First-principles data

| Compound | Space group | Case | Theory | Remark | Result | experiment |
|---|---|---|---|---|---|---|
| orthorhombic cerium titanium oxide (Ce3TiO7) | No. 63 | - | r²SCAN+U | - | E_hull 31 meV atom⁻¹; Fermi-level density of states 1.11 per eV per atom; γ_bare 28.7 mJ/(mol K²); ρ 6.28 g/cc | - |
| monoclinic calcium iridium antimonide (Ca4IrSb) | No. 15 | - | r2SCAN | - | E_hull 44 meV atom⁻¹; cohesive energy 3.68 eV atom⁻¹; Fermi-level density of states 0.37 per eV per atom; γ_bare 5.28 mJ/(mol K²); ρ 4.38 g/cc; formation energy with SOC -0.672 eV atom⁻¹ | - |
| hexagonal Mg-Rh compound Mg5Rh2 | No. 194 | - | r2SCAN | - | E_hull 8 meV atom⁻¹; cohesive energy 3.15 eV atom⁻¹; Fermi-level density of states 0.34 per eV per atom; γ_bare 5.67 mJ/(mol K²); ρ 4.29 g/cc | - |
| MnCoAlB2 | Amm2 | - | r2SCAN | - | E_hull 88 meV atom⁻¹; cohesive energy 5.12 eV atom⁻¹; Fermi-level density of states 0.46 per eV per atom; γ_bare 5.40 mJ/(mol K²); ρ 5.87 g/cc | - |
| hexagonal Co-Zr-Sn compound Co2ZrSn | No. 194 | - | r2SCAN | - | E_hull 85 meV atom⁻¹; cohesive energy 4.91 eV atom⁻¹; Fermi-level density of states 0.48 per eV per atom; γ_bare 4.52 mJ/(mol K²); ρ 8.38 g/cc; formation energy with SOC -0.311 eV atom⁻¹ | Co2ZrSn (AlCu2Mn type, Fm-3m): density = 8.99 g/cm³ (X-ray density) |
| hexagonal potassium zinc phosphide (KZnP) | No. 194 | - | r2SCAN | - | vibrational entropy S_vib at T = 50 K 10.5 J/(mol K); vibrational entropy S_vib at T = 100 K 35.7 J/(mol K); vibrational entropy S_vib at T = 200 K 75.0 J/(mol K); vibrational entropy S_vib at T = 298 K 102.0 J/(mol K); vibrational entropy S_vib at T = 600 K 152.4 J/(mol K); vibrational entropy S_vib at T = 1000 K 190.2 J/(mol K) | - |
| orthorhombic Zr-Co-Ni-Zn compound ZrCoNiZn | No. 22 | - | PBEsol+DMFT | - | Sommerfeld coefficient γ 9.040 mJ/(mol K²) | - |
| rhombohedral silver magnesium fluoride (Ag6MgF8) | No. 148 | - | r2SCAN | - | Cv(50 K) 129 J/(mol K); Cv(100 K) 230 J/(mol K); Cv(200 K) 315 J/(mol K); Cv(298 K) 344 J/(mol K); Cv(600 K) 366 J/(mol K); Cv(1000 K) 370 J/(mol K) | - |
| amorphous GeO2-doped ZnO (20 mol% GeO2) | - | - | r²SCAN+rVV10 | a learned potential made the glass | vibrational entropy at 300 K 2.72 k_B per atom; vibrational zero-point energy 63.0 meV atom⁻¹ | - |
| tetragonal manganese nickel telluride (MnNi5Te) | No. 123 | - | r2SCAN | - | E_hull 108 meV atom⁻¹; cohesive energy 4.18 eV atom⁻¹; Fermi-level density of states 0.54 per eV per atom; γ_bare 8.96 mJ/(mol K²); ρ 8.54 g/cc; formation energy with SOC -0.062 eV atom⁻¹ | - |
| L21 AlCo2Ta | - | under biaxial strain of -1% in the (110) plane | PBEsol+DMFT | - | Sommerfeld coefficient γ 18.800 mJ/(mol K²) | - |
| a-Ta2O5-GeO2 (49.6 mol% GeO2, balance Ta2O5) | - | - | r²SCAN+rVV10 | a learned potential made the glass | vibrational entropy at 300 K 2.39 k_B per atom; vibrational zero-point energy 74.3 meV atom⁻¹ | - |
| tetragonal Ca-La-Cu compound CaLa2Cu2 | No. 127 | - | r2SCAN | - | E_hull 49 meV atom⁻¹; cohesive energy 3.63 eV atom⁻¹; Fermi-level density of states 1.00 per eV per atom; γ_bare 11.85 mJ/(mol K²); ρ 5.43 g/cc | - |
| monoclinic SnSiS2Se2 | No. 5 | - | PBEsol | - | min. optical phonon freq. at Γ (imag. as negative) 49.03 cm^-1; ε∞ (isotropic average) 6.756; αV/3 (300 K) 13.53 10⁻⁶/K; Grüneisen coefficient at a temperature of 300 K 0.466; heat capacity at constant pressure (300 K) 134.76 J/(mol K); entropy S at T = 298.15 K 204.30 J/(mol K) | - |
| BaAu2GaGe | P4/nmm | - | r2SCAN | - | E_hull 16 meV atom⁻¹; cohesive energy 3.70 eV atom⁻¹; Fermi-level density of states 0.47 per eV per atom; γ_bare 5.55 mJ/(mol K²); ρ 9.78 g/cc; formation energy with SOC -0.591 eV atom⁻¹ | - |
| orthorhombic Zr-Pd-Pt compound Zr2PdPt5 | No. 55 | - | r2SCAN | - | E_hull 6 meV atom⁻¹; cohesive energy 6.56 eV atom⁻¹; Fermi-level density of states 0.13 per eV per atom; γ_bare 2.48 mJ/(mol K²); ρ 16.19 g/cc; formation energy with SOC -1.045 eV atom⁻¹ | - |
| trigonal magnesium manganese tantalum oxide (Mg2Mn2Ta2O9) | No. 165 | - | r²SCAN+U | - | vibrational entropy S_vib at T = 50 K 15 J/(mol K); vibrational entropy S_vib at T = 100 K 61 J/(mol K); vibrational entropy S_vib at T = 200 K 177 J/(mol K); vibrational entropy S_vib at T = 298 K 280 J/(mol K); vibrational entropy S_vib at T = 600 K 506 J/(mol K); vibrational entropy S_vib at T = 1000 K 687 J/(mol K) | - |
| ScAgSe2 | P-421m | - | r2SCAN | - | min. optical phonon freq. at Γ (imag. as negative) 38.97 cm^-1; αV/3 (300 K) 15.16 10⁻⁶/K; linear thermal expansion coefficient perpendicular to the c axis at 300 K 28.30 10⁻⁶/K; αc at 300 K -11.12 10⁻⁶/K; Grüneisen coefficient at a temperature of 300 K 1.651; heat capacity at constant pressure (300 K) 98.04 J/(mol K) | - |
| orthorhombic ordered Ba0.5Sr1.5Si | No. 26 | - | r2SCAN | - | Cv(50 K) 34.8 J/(mol K); Cv(100 K) 57.3 J/(mol K); Cv(200 K) 69.6 J/(mol K); Cv(298 K) 72.3 J/(mol K); Cv(600 K) 74.1 J/(mol K); Cv(1000 K) 74.7 J/(mol K) | - |
| Ca4Au3Sb | I4/mmm | - | r2SCAN | - | E_hull 60 meV atom⁻¹; cohesive energy 3.55 eV atom⁻¹; Fermi-level density of states 0.44 per eV per atom; γ_bare 8.40 mJ/(mol K²); ρ 7.31 g/cc; formation energy with SOC -0.901 eV atom⁻¹ | - |
| orthorhombic Zr-Fe-Co compound Zr6Fe5Co | No. 71 | - | r2SCAN | - | E_hull 97 meV atom⁻¹; cohesive energy 5.26 eV atom⁻¹; Fermi-level density of states 0.45 per eV per atom; γ_bare 12.6 mJ/(mol K²); ρ 7.57 g/cc | - |
| tetragonal strontium magnesium indium germanide (Sr2Mg4InGe3) | No. 115 | - | r2SCAN | - | E_hull 57 meV atom⁻¹; cohesive energy 2.91 eV atom⁻¹; Fermi-level density of states 0.23 per eV per atom; γ_bare 5.4 mJ/(mol K²); ρ 4.13 g/cc | - |
| trigonal barium calcium antimonide (BaCa2Sb2) | No. 164 | - | r2SCAN | - | entropy S at T = 298.15 K 213.30 J/(mol K) | - |
| cubic lithium aluminum germanide (LiAlGe) | No. 216 | - | PET-OMAD-S (machine-learned potential) | - | min. optical phonon freq. at Γ (imag. as negative) 288.6 cm^-1; αV/3 (300 K) 13.22 10⁻⁶/K; Grüneisen coefficient at a temperature of 300 K 1.126; heat capacity at constant pressure (300 K) 66.90 J/(mol K); entropy S at T = 298.15 K 75.39 J/(mol K) | - |
| monoclinic sodium manganese oxide (Na3Mn2O6) | No. 5 | - | r²SCAN+U | - | E_hull 90 meV atom⁻¹; Fermi-level density of states 0.31 per eV per atom; γ_bare 8.1 mJ/(mol K²); ρ 3.71 g/cc | - |
| tetragonal Mg-Ta-Co compound MgTaCo2 | No. 123 | +1.6% biaxial (001) strain at constant perpendicular cell length | PBEsol+DMFT | - | Sommerfeld coefficient γ 17.788 mJ/(mol K²) | - |
| orthorhombic Y-Ni-Zn compound Y3Ni4Zn2 | No. 38 | - | r2SCAN | - | E_hull 54 meV atom⁻¹; cohesive energy 4.14 eV atom⁻¹; Fermi-level density of states 0.70 per eV per atom; γ_bare 14.94 mJ/(mol K²); ρ 6.82 g/cc | - |
| 1T-VS2 | P-3m1 | - | PBEsol+DMFT | - | Sommerfeld coefficient γ 9.969 mJ/(mol K²) | - |
| monoclinic Fe-Pt compound Fe2Pt | No. 12 | - | r2SCAN | - | E_hull 43 meV atom⁻¹; cohesive energy 5.21 eV atom⁻¹; Fermi-level density of states 0.61 per eV per atom; γ_bare 4.35 mJ/(mol K²); ρ 12.66 g/cc; formation energy with SOC -0.202 eV atom⁻¹ | - |
| tetragonal strontium copper antimonide (SrCu2Sb2) | No. 129 | - | r2SCAN | - | Cv(50 K) 60.0 J/(mol K); Cv(100 K) 100.0 J/(mol K); Cv(200 K) 117.5 J/(mol K); Cv(298 K) 121.5 J/(mol K); Cv(600 K) 124.0 J/(mol K); Cv(1000 K) 124.5 J/(mol K) | heat capacity = 124 J/(mol K) (300 K, relaxation calorimetry) |
| tetragonal barium hafnium nitride (BaHfN2) | No. 129 | - | r²SCAN, harmonic, at constant volume | - | harmonic vibrational heat capacity at 298 K calculated with r2SCAN 82.0 J/(mol K) | - |
| cubic strontium ruthenium oxide (Sr2Ru2O7) | No. 227 | - | r2SCAN | - | E_hull 81 meV atom⁻¹; cohesive energy 5.17 eV atom⁻¹; Fermi-level density of states 0.22 per eV per atom; γ_bare 5.8 mJ/(mol K²); ρ 5.71 g/cc | - |